formula, symmetry, case, functional, result, experiment
CaCuP, I41md, -, HSE06, computed smallest valence-to-conduction band separation at the same k-point 0.81 eV; computed E_g (with SOC) 0.09 eV; computed direct band gap with SOC 0.80 eV, "CaCuP (hexagonal, planar Cu-P sheets, P63/mmc): band gap = 0.9 eV (film, optical transmission and reflection)"
GdNiGe, Pnma, -, r²SCAN, 44 component of the elastic stiffness tensor in Voigt notation 74.3 GPa; 55 component of the elastic stiffness tensor in Voigt notation 61.9 GPa; 66 component of the elastic stiffness tensor in Voigt notation 57.7 GPa, -
Ti4GaGe7, I-4m2, -, r²SCAN, resistivity–mean free path product along the worst axis 87.0 ×10⁻¹⁶ Ω m², -
Ca3Ta2O8, C2/c, holes, HSE06+SOC, thermoelectric power at 900 K and a carrier density of 1e+18 cm⁻³ 772 μV K⁻¹; thermoelectric power at 900 K and a carrier density of 1e+19 cm⁻³ 573 μV K⁻¹; thermoelectric power at 900 K and a carrier density of 1e+20 cm⁻³ 374 μV K⁻¹; thermoelectric power at 900 K and a carrier density of 1e+21 cm⁻³ 169 μV K⁻¹, -
La2SiO4Te, Pbcm, at 300 K, r²SCAN, "lattice thermal conductivity κ_L of an individual 100 nm crystallite along the a axis 2.1 W m-1 K-1; single-grain lattice thermal conductivity κ_l (b axis, 100 nm grain) 2.3 W m-1 K-1; phonon thermal conductivity in the c direction inside one 100 nm grain 1.7 W m-1 K-1", -
Ca3GeN3, R-3, -, PBEsol, single-crystal elastic constant C13 46.44 GPa; single-crystal elastic constant C33 133.7 GPa; single-crystal elastic constant C44 54.20 GPa; Hill-averaged Poisson ratio 0.224; longitudinal wave velocity of the polycrystalline aggregate 6.591 km s⁻¹; polycrystalline shear wave velocity 3.930 km s⁻¹, -
SrAt2, P-3m1, -, PBEsol, computed energy band gap 2.78 eV, -
double perovskite Ca2MgWO6, -, "(001) face, terminated by Ca2O2 over 2 O, from the bulk band edges", HSE06, surface electron affinity (EA) 1.20 eV, -